Calculated properties

compound, space group, system, functional, remark, result, experiment
ScHfLuTi5, Amm2, -, DFT (r2SCAN), -, crystal density 6.635 g cm⁻³; mean NN distance 2.949 angstrom; a-axis lattice constant 4.788 angstrom; unit-cell edge length b 6.222 angstrom; c 10.71 angstrom; mean Lu-site bond distance (CN = 12) 3.075 angstrom, -
Ta4Nb5W2, P-1, -, DFT (r2SCAN), -, surface energy γ of the lowest-energy face in its most stable termination 2.45 J/m^2; work function ϕ of the energetically favoured termination of the easiest-to-form crystal face 3.86 eV, -
Ni₂CaSi, #166, -, DFT (r2SCAN), -, Ni quadrupolar coupling constant CQ (absolute value) 18.2 MHz; highest-frequency Ni NQR line 9.10 MHz; electric field gradient Vzz at Si 6.08 ×10²¹ V/m²; asymmetry parameter of the electric field gradient at Si 0.00, -
Sn₆Ta₆Zr, #191, -, DFT (r2SCAN), -, Ta quadrupolar coupling constant CQ (absolute value) 2701 MHz; highest-frequency Ta NQR line 538 MHz, -
Mg₂Ag₃SbO₆, #167, -, "Kwant, on bands from HSE06 with spin-orbit coupling", -, tunnel diode peak current density JP -4.5 log₁₀ of A/cm²; tunneling resistance-area product (RA) at zero bias 2.4 log₁₀ of Ω cm²; tunnel current density J_tun at a reverse voltage of 0.3 V -0.7 log₁₀ of A/cm², -
Se, #12, -, rVV10, -, volume per atom 29.3 Å³/atom, "Se (P21/c): volume 28.47 Å³/atom (173 K, diffraction)"
Ta₄Ag₂O₁₁, #167, -, DFT (r2SCAN), -, crystal density 9.00 g cm⁻³; energy above the convex hull of competing phases -13 meV per atom; E_coh 6.65 eV atom⁻¹, -
Sc₃SbSe₂, #15, "(0 1 0) face, 17.6 Å thin film", hybrid DFT (HSE06), doubtful: it includes the strain energy of another functional's geometry, E_surf 0.84 J/m^2, -
Zn₂Ca₂BaGe₂, #166, -, DFT (r2SCAN), "metallic, and in good metals electrons carry most of the heat", ratio of bulk modulus to shear modulus 1.60; P-wave velocity VP 3.96 km s⁻¹; shear-wave speed cs 2.31 km s⁻¹; mean acoustic wave velocity 2.56 km s⁻¹; Debye temperature 261 K; amorphous limit of the lattice thermal conductivity 0.56 W/m-K, -
NbSmBa₂O₆, #225, hole transport, hybrid DFT (HSE06), -, maximum PF/τ at 300 K 34 ×10¹⁰ W/(m K² s); maximum PF/τ at 600 K 65 ×10¹⁰ W/(m K² s); maximum PF/τ at 900 K 89 ×10¹⁰ W/(m K² s), -
NiNbGe, #139, "substitutional Ga on the Ge site (Ga_Ge), 1-in-10 replacement", PET-OMAD-S (machine-learned potential), -, substitutional energy 0.49 eV, -
AlPd₄Y₂Ge₃, #115, -, DFT (r2SCAN), "metallic, and in good metals electrons carry most of the heat", ratio of bulk modulus to shear modulus 3.35; P-wave velocity VP 4.78 km s⁻¹; shear-wave speed cs 2.21 km s⁻¹; mean acoustic wave velocity 2.49 km s⁻¹; Debye temperature 282 K; amorphous limit of the lattice thermal conductivity 0.74 W/m-K, -
Nb₅Ti, #65, at 10 GPa, DFT (r2SCAN), -, DOS near EF (about ±0.2 eV) 1.399 states/eV per atom, -
Ba₆Te₅S, #12, T/K = 300, r2SCAN+rVV10, -, median phonon MFP for thermal transport 35 nm; median vg of heat-carrying phonons 1.6 km s⁻¹; median τph (heat carriers) 17 ps, -
Pt₆Ca₂AsP, #59, -, DFT (r2SCAN), -, 5d orbital population per Pt atom (occupied states) 9.0; Pt 5d-band center vs. EF (occupied states) -3.34 eV; 4s orbital population per As atom (occupied states) 1.6; As 4s-band center vs. EF (occupied states) -12.31 eV; 4p orbital population per As atom (occupied states) 3.7; As 4p-band center vs. EF (occupied states) -4.70 eV, -
NiCo₈, #139, -, DFT (r2SCAN), -, ΔEf -0.02 eV atom⁻¹, -
VMg₂SrF₈, #65, -, r2SCAN+U, -, ΔE_hull 86 meV per atom; crystal density 3.56 g cm⁻³, -
InAuPr, #189, -, DFT (r2SCAN), -, D(EF) 0.48 per eV per atom, -
Hf2Co6B, Fm-3m, -, SCAN, doubtful: it includes the strain energy of another functional's geometry, ΔEf -0.36 eV atom⁻¹, -
orthorhombic W₃Lu₂O₁₂, -, Ca interstitial defect (Caᵢ), DFT (r2SCAN), -, binding energy for single-Ca insertion 1.05 eV; single-Ca insertion potential 0.52 V; V(host + one Ca atom) − V(host) -39.4 Å^3; net spin moment change of the simulation cell after inserting one calcium atom 2 Bohr magnetons, -
TaRuCa₂O₆, #12, -, DFT (r2SCAN), -, ΔEf -2.75 eV atom⁻¹, -
C11H8F7N2O3PS, Pc, -, r2SCAN+rVV10, -, mean Bader basin volume V_Bader of C 9.5 Å^3; mean Bader basin volume V_Bader of H 5.3 Å^3; mean Bader basin volume V_Bader of P 2.6 Å^3; mean Bader basin volume V_Bader of O 17.7 Å^3; mean Bader basin volume V_Bader of N 11.0 Å^3; mean Bader basin volume V_Bader of S 4.7 Å^3, -
SnCa₂O₄, #74, -, DFT (r2SCAN), -, maximum phonon frequency 679 cm⁻¹; maximum ωLO(Γ) 679 cm⁻¹; DOS-weighted average phonon frequency ωav 331 cm⁻¹; Debye temperature θD from the average phonon frequency 636 K; maximum phonon gap 0 cm⁻¹; zero-point energy 61.6 meV per atom, -
NiPd3Sb8, R-3, -, DFT (r2SCAN), -, bare conduction-electron plasma energy Ep 2.87 eV; ħω of the lowest plasmon 16.24 eV; −ε1/ε2 at 633 nm 0.05; solar absorptance at zero transmittance 37 %; luminous transmittance T_lum for a 10 nm thin film 12 %; width of the hyperbolic frequency range 0.00 eV, -
Heusler ScPd2In, Fm-3m, -, DFT (r2SCAN), -, electron-phonon resistivity at 300 K 17.0 μΩ·cm, -
BaIrTeO6, P312, -, DFT (r2SCAN), -, volume per atom 15.5 Å³/atom, -
Ba8NiAu3, C222, -, DFT (r2SCAN), -, ΔEf -0.40 eV atom⁻¹, -
In(101)/As₂Te₃(100) interface, -, -, r2SCAN+rVV10, this method failed a lab check: work of separation, W_sep 0.45 J/m^2, -
Y2Ru2O7, Fd-3m, -, DFT (r2SCAN), -, maximum local spin magnetic moment μ_spin within a sphere 1.18 Bohr magnetons, "ordered moment 1.36 μB (cubic pyrochlore, for Ru, neutron powder diffraction)"
Bi₂MgBa₂, #36, T/K = 300, r2SCAN+rVV10, -, percentage ratio of third-order to harmonic forces under classical thermal sampling 19; percent of heat-carrying phonon scattering due to four-phonon processes 7; percentage of lattice thermal conductivity from wave-like tunnelling 4, -
Sr2RhTaO6, I4/m, "La on Sr's site, in the growth that favours it most", r2SCAN with HSE06 band edges, further charges may be stable, formation energy in the +1 charge state with the Fermi level at the valence band maximum -1.20 eV, -
Pt₂Ba₅O₉, #150, T/K = 600, DFT (r2SCAN), -, phonon frequency at 50% of cumulative κ_lat (grain size 100 nm) 42 cm⁻¹; phonon frequency at 90% of cumulative κ_lat (grain size 100 nm) 163 cm⁻¹, -